First-principles data

Task: estimate the r2SCAN+U result for Cr1 O6 Sc1 Sr3 in R-3c, rhombohedral.
Answer: volume per atom 13.5 Å3/atom

Q: What does r²SCAN give for TlLuBeS3 in Cmcm?
A: The convex hull distance ΔE_hull is 60 meV atom⁻¹, the energy of cohesion is 4.65 eV/atom, the crystal density is 5.84 g cm⁻³ and the formation enthalpy with spin-orbit coupling is -1.440 eV/atom.

Task: estimate the r²SCAN result for a Mo3 Nb4 Ti1(111) slab in P4/mmm, tetragonal.
Answer: γ_surf 2.56 J m⁻²

Task: estimate the r²SCAN result for TiSiO4 in F-43m.
Answer: convex hull distance ΔE_hull 85 meV atom⁻¹, energy of cohesion 6.54 eV/atom and crystal density 1.89 g cm⁻³

Q: What does r2SCAN+rVV10 give for Ag3 Te8 Y3 Zr1 in R-3m, rhombohedral?
A: The Pugh's ratio B/G is 2.94, the longitudinal wave speed c_L is 3.32 km s⁻¹, the v_t is 1.60 km s⁻¹, the average elastic wave velocity v_m is 1.80 km s⁻¹, the Debye temperature θ_D is 173 K and the κ_ph,min is 0.38 W/m-K.

Q: What does r2SCAN+rVV10 give for Cl6 K1 Ru1 Tl2 in Pmmn, orthorhombic?
A: The avg. Bader charge (K) is 0.87 e, the avg. Bader charge (Tl) is 0.76 e, the avg. Bader charge (Ru) is 1.23 e and the avg. Bader charge (Cl) is -0.60 e.

Task: estimate the r²SCAN result for Li3 Mg3 P1 Pd3 Si2 in Imm2, orthorhombic.
Answer: shear modulus G 37 GPa and Young's modulus 97 GPa

Q: What does HSE give for Na2ZnCdAs2 in P-4m2?
A: The formation energy is -0.46 eV/atom.

Q: What does r2SCAN+rVV10 give for Ba2 Ca1 La1 S4 in P2/m, monoclinic?
A: The interband part of Im ε(ω) at a photon energy of 0.5 eV is 0.28, the interband part of Im ε(ω) at a photon energy of 0.75 eV is 1.8, the interband part of Im ε(ω) at a photon energy of 1 eV is 0.56, the interband part of Im ε(ω) at a photon energy of 1.25 eV is 0.35, the interband part of Im ε(ω) at a photon energy of 1.5 eV is 0.30 and the interband part of Im ε(ω) at a photon energy of 2 eV is 0.58.

Q: What does r²SCAN give for As1 La2 Te1 in R-3m, rhombohedral?
A: The N(E) within ~0.2 eV of E_F is 0.441 states/eV per atom and the mean Fermi speed is 5.387 10⁵ m/s.

Q: What does r2SCAN+U+rVV10 give for Cu1 I6 Mo1 V1 in P42/m, tetragonal?
A: The maximum local magnetic moment is 2.62 Bohr magnetons, the μ_0M is 0.00 T and the ferromagnetic stabilization energy relative to the lowest competing magnetic order is -62.2 meV per magnetic atom.

Q: What does r²SCAN give for Ag1 Mo1 Nb1 O6 in P-31c, trigonal?
A: The volume per atom is 12.9 Å3/atom.

Q: What does r²SCAN give for Ge1 Li2 Mo1 N4 in I-4, tetragonal?
A: The convex hull distance ΔE_hull is 65 meV atom⁻¹, the energy of cohesion is 4.54 eV/atom and the crystal density is 4.18 g cm⁻³.

Q: What does r2SCAN+rVV10 give for Cs2 Mo1 Se4 in Pnma, orthorhombic?
A: The phonon free energy at 50 K is 20 meV atom⁻¹, the phonon free energy at 100 K is 11 meV atom⁻¹, the phonon free energy at 200 K is -21 meV atom⁻¹, the phonon free energy at 298 K is -65 meV atom⁻¹, the phonon free energy at 600 K is -242 meV atom⁻¹ and the phonon free energy at 1000 K is -536 meV atom⁻¹.

Task: estimate the r²SCAN result for Ba2 In1 Sn6 in P-3m1, trigonal.
Answer: C_abs/V of a small sphere in water (400–700 nm) 13 μm²/μm³ and C_abs/V of a small sphere in water (700–1350 nm) 4.3 μm²/μm³

Task: estimate the r²SCAN result for Al3 La3 Zn2 in Cmcm, orthorhombic.
Answer: La 5d projected DOS at the Fermi level (states/eV per La atom) 0.60, La 4f projected DOS at the Fermi level (states/eV per La atom) 0.050, Zn 3d projected DOS at the Fermi level (states/eV per Zn atom) 0.008 and Al 3p projected DOS at the Fermi level (states/eV per Al atom) 0.18

Task: estimate the r2SCAN shifted to the HSE06 gap result for Ba1 H1 I3 O9 in P21/c, monoclinic.
Answer: direct-transition absorption onset at α = 1 × 10⁴ cm⁻¹ 4.83 eV, calculated absorption onset relative to the band gap 0.10 eV, direct-transition absorption onset at α = 10 × 10⁴ cm⁻¹ 4.96 eV, coefficient of direct absorption for 589 nm light 0.00 per μm and theoretical maximum power conversion efficiency of a 0.5 μm thick solar cell from direct absorption 0.0 %

Q: What does r²SCAN give for Al2 Ir1 Mn3 in Amm2, orthorhombic?
A: The volume per atom is 14.0 Å3/atom.

Task: estimate the r2SCAN+U result for La1 O8 P2 V1 in C2, monoclinic.
Answer: stiffness coefficient c44 63.1 GPa, stiffness coefficient c55 49.7 GPa, stiffness coefficient c66 43.7 GPa, stiffness coefficient c15 -17.4 GPa, stiffness coefficient c25 -16.6 GPa and stiffness coefficient c35 -5.0 GPa

Q: What does HSE give for the O-P pair (O_i–P_Si) in beta-Si3N4?
A: The spin magnetic moment in the +1 charge state is 0 Bohr magnetons, the spin magnetic moment in the 0 charge state is 1 Bohr magnetons and the spin magnetic moment in the -1 charge state is 0 Bohr magnetons.

Task: estimate the r²SCAN result for Gd1 O6 Pb2 Ta1 in C2/m, monoclinic.
Answer: local magnetic moment on Gd 6.85 Bohr magnetons

Q: What does r2SCAN + spin-orbit coupling give for electrons in plumboselite (Pb3O2(SeO3))?
A: The peak relaxation-time-normalized power factor at room temperature is 8.3 ×10¹⁰ W/(m K² s), the peak relaxation-time-normalized power factor at 600 K is 21 ×10¹⁰ W/(m K² s) and the peak relaxation-time-normalized power factor at 900 K is 30 ×10¹⁰ W/(m K² s).

Task: estimate the r2SCAN + spin-orbit coupling result for Al1 C2 Ta3 in P63/mmc, hexagonal (remark: The undoped crystal's own electrons and holes change the coefficient by 10 μV/K or more up to 10²⁰ per cm³ at 300 K, up to 10²¹ at 600 K and up to 10²¹ at 900 K, and the second set's often at heavier doping and lower temperature too. Those values, of which some even have their sign reversed, hang on the overlap, and on giving electrons and holes the same relaxation time. r2SCAN can close a real gap. HSE06 gives these bands no gap).
Answer: conductivity-to-relaxation-time ratio (undoped, a direction, 300 K) 35 ×10¹⁸ per Ω m s, conductivity-to-relaxation-time ratio (undoped, a direction, 600 K) 45 ×10¹⁸ per Ω m s and conductivity-to-relaxation-time ratio (undoped, a direction, 900 K) 59 ×10¹⁸ per Ω m s

Q: What does r²SCAN give for the (103) surface of Sr2RhO4 in I41/acd (ending in SrO (out of Sr2RhO2) over O, SrRhO (out of Sr2RhO2), O, O, Sr2RhO2, O, O, Sr2RhO2 and O)?
A: The Rh magnetic moment (topmost sites, within atomic spheres) is 0.59 Bohr magnetons.

Q: What does r²SCAN give for Ag3TiF8 in C222 (remark: has imaginary modes; without LO-TO splitting)?
A: The ω_max(Γ) is 598 cm^-1.

Task: estimate the r²SCAN result for Ba1 In5 Pd3 in Cmcm, orthorhombic.
Answer: avg. Bader charge (Ba) 1.36 e, avg. Bader charge (Pd) -0.91 e and avg. Bader charge (In) 0.27 e

Task: estimate the r²SCAN result for GaAl2N2P in Cm (+2.4% biaxial strain in the (100) plane).
Answer: min. optical phonon freq. at Γ (imag. as negative) 163.5 cm^-1, directionally averaged lattice thermal conductivity κ_L at room temperature 37.43 W/m-K and Tr(κ_L)/3 at room temperature with zero isotopic mass variance 38.44 W/m-K

Task: estimate the WC result for PbH2CdO2Cl2 in P3m1.
Answer: stiffness matrix element C13 42.35 GPa, stiffness matrix element C33 66.36 GPa, stiffness matrix element C44 14.67 GPa, Poisson's ratio (Hill) 0.380, longitudinal wave speed c_L in a polycrystal 3.589 km s⁻¹ and transverse acoustic velocity v_T in polycrystalline form 1.577 km s⁻¹

Task: estimate the r2SCAN shifted to the HSE06 gap result for Ag6 Cl1 F1 Se2 in R3, rhombohedral.
Answer: long-wavelength index of refraction 2.97, ε_∞ 8.82, refractive index n (λ = 589 nm) 3.14, static electronic birefringence 0.124, Δn(589 nm) 0.482 and direct-transition absorption onset at α = 1 × 10⁴ cm⁻¹ 1.64 eV

Q: What does r2SCAN+rVV10 give for K2ThP2 in P-3m1?
A: The closest Th–P contact distance is 2.98 angstrom and the closest K–P contact distance is 3.09 angstrom.

Task: estimate the LDA result for Ir1 Sn1 Zr1 in P-62c, hexagonal.
Answer: unit-cell parameter a 7.266 angstrom and unit-cell edge length c 7.247 angstrom
Experiment gives it a = 7.321, c = 7.322 Å (single crystal, single-crystal X-ray diffraction).

Q: What does r²SCAN give for Al1 C1 O1 Sc1 in P63mc, hexagonal (remark: signs depend on the cell's orientation)?
A: The piezoelectric strain constant d15 is -2.0 pC/N, the piezoelectric strain constant d31 is -2.2 pC/N and the piezoelectric strain constant d33 is 5.2 pC/N.